According to r2SCAN+rVV10, a (010)-oriented ZnBeTe$_{2}$ surface (Pmn2$_{1}$) (top layer BeTe, then BeTe, from the bulk band edges) has a surface ionisation energy of 5.29 eV.
At the optB88-vdW level, Li$_{3}$LaSb$_{2}$ (P$\bar{3}$m1) (at the lattice parameters of Li$_{3}$LaBi$_{2}$) shows a lowest ω$_{opt}$(Γ) (< 0 if imaginary) of 81.89 1/cm.
According to HSE06, Ca$_{2}$(O$_{2}$)Cl$_{3}$ (C2/m) has a magnitude of the largest O magnetic moment within atomic spheres of 0.33 μB.
In experiments on CsGaTiO4 (alloy, Pbcm), the refractive index is 1.75 (at 589 nm, least principal value, immersion). According to r2SCAN shifted to the HSE06 gap, CsGaTiO$_{4}$ (Cm) has a static refractive index n(0) of 1.72, a high-frequency dielectric constant of 2.97, a n at 589 nm of 1.75, an optical birefringence (λ → ∞) of 0.025, a refractive-index anisotropy at 589 nm of 0.026 and a reciprocal dispersive power of 39.
At the HSE06 level, Ta on Hf's site next to Y on Hf's site in HfZrO4 (Pc) (an ordered alloy) (remark: some electrons of Ta_Hf–Y_Hf(-4) may be the host's own; some electrons of Ta_Hf–Y_Hf(-5) may be the host's own; Ta_Hf–Y_Hf(-5) may not be converged) shows a (-4/-5) defect level above the top of the valence band of 5.51 eV and a (-4/-5) defect level below the bottom of the conduction band of 0.07 eV.
According to r²SCAN, Ga$_{12}$Al$_{6}$Ge (R$\bar{3}$) has a spectral reflectance R(λ) at 450 nm of 77 %, a spectral reflectance R(λ) at 550 nm of 81 %, a spectral reflectance R(λ) at 633 nm of 83 % and a spectral reflectance R(λ) at 650 nm of 83 %.
According to r²SCAN, LaYV2O8 (I-4m2) has a highest lattice vibrational frequency of 954 1/cm, a highest zone-centre LO frequency of 953 1/cm, a DOS-weighted average phonon frequency ω$_{av}$ of 377 1/cm, a Debye temperature Θ$_{D}$ based on the mean phonon frequency ⟨ω⟩ of 723 K, a largest phonon band gap of 258 1/cm and a zero-point energy of 70.1 meV/atom.
At the r²SCAN level, hexagonal hafnium diboride (temperature: 600 K) shows a phonon frequency at which cumulative κ$_{lat}$ reaches 50% of the total of 125 1/cm and a phonon frequency at which cumulative κ$_{lat}$ reaches 90% of the total of 525 1/cm.
Measurements on Ca2FeAl2Si3O12(OH) (P21/m) find a density of 3.44 g/cm³ (epidote). At the r2SCAN+U level, epidote (Ca$_{2}$FeAl$_{2}$Si$_{3}$O$_{12}$(OH)) shows a shear modulus of elasticity of 65.0 GPa, an E-modulus of 165 GPa, a Poisson's ratio (μ) of 0.27, a density ρ of 3.48 g/cc, a hydrostatic bulk modulus of 119 GPa and an A^U of 0.39.
At the r²SCAN level, Mg$_{3}$In$_{2}$Sn$_{3}$ (C2) shows a formation enthalpy of 0.00 eV per atom.
According to r2SCAN+rVV10 with HSE06 band edges, the point defect V$_{\mathrm{In}}$ in ordered In$_{0.875}$Ga$_{0.125}$P (F$\bar{4}$3m) (site 4a: 0 0 0) (remark: further charges may be stable) has a zero-phonon line (ZPL) for hole capture at q = -3 of 0.81 eV.
According to r²SCAN, ordered CaSe$_{0.25}$S$_{0.75}$ (P2/c) has a constant-volume specific heat (Cv, 298 K) of 0.553 J/g·K.
According to r²SCAN, VGaAl$_{2}$ (I4/mmm) has a D(E$_{F}$) of 0.13 per eV per atom.
According to r2SCAN+rVV10, the tetragonal Zr$_{3}$Si(110)/α-BiTaO$_{4}$(010) interface (remark: this method failed a lab check: work of separation) has a work of separation of 2.83 J m⁻².
At the r²SCAN level, FrAuSe (Cmcm) (on the lattice of FrAuS) shows a lowest ω$_{opt}$(Γ) (< 0 if imaginary) of 13.09 1/cm, an average ε$_{∞}$ of 4.567 and a polarization-averaged long-wavelength refractive index of 2.137.
According to r²SCAN, CaCo$_{3}$Ge$_{2}$ (P6/mmm) has an average Ca Bader charge of 1.37 e, an average Co Bader charge of -0.26 e and an average Ge Bader charge of -0.29 e.
At the r2SCAN+rVV10 level, GaPSe$_{3}$S (P1) shows a m$_{e}$* (13° from c*) of 0.55 mₑ, a conduction-band effective mass at 19° from the a axis of 0.80 mₑ and an electron effective mass m$_{e}$* (15° off the b-axis) of 0.95 mₑ.
According to HSE06 with spin–orbit coupling, electrons in Ca2Pd(PO4)2 (C2/m) has a highest power factor normalised by the relaxation time at 300 K of 23 ×10¹⁰ W/(m K² s), a highest power factor normalised by the relaxation time at 600 K of 32 ×10¹⁰ W/(m K² s) and a highest power factor normalised by the relaxation time at 900 K of 37 ×10¹⁰ W/(m K² s).
According to r²SCAN, PdAuIn$_{3}$ (P2/m) (1/1 superlattice) has an average DOS within approximately ±0.4 eV of the Fermi level of 0.287 states/eV per atom.
At the r2SCAN+rVV10 level, P4/nmm AgLaOS(001) on I-4 ZnGa2Te4(001), fit 2 shows a work of separation of 1.51 J m⁻², a minimum atom–atom distance between film and substrate of 2.26 angstrom and a dipole-induced potential shift at the interface of -0.269 eV.
At the r²SCAN level, KLiPuS3 (Cmcm) shows an atomic volume of 24.4 A^3/atom.
According to r²SCAN, Ca$_{3}$PaZr$_{2}$P$_{6}$ (C2/m) has a closest Zr–P contact distance of 2.70 angstrom, a closest Pa–P contact distance of 2.74 angstrom and a closest Ca–P contact distance of 2.88 angstrom.
According to r²SCAN, GdHO (F-43m) has an electron effective mass m* of 1.50 mₑ.
According to r²SCAN, a nearest-neighbor B$_{\mathrm{Si}}$–Sn$_{\mathrm{Si}}$ pair in diamond cubic silicon (Fd$\bar{3}$m) has a binding energy E$_{b}$ (positive means attraction) for (B$_{\mathrm{Si}}$–Sn$_{\mathrm{Si}}$)′ from B$_{\mathrm{Si}}$′ + Sn$_{\mathrm{Si}}^{×}$ of 0.18 eV.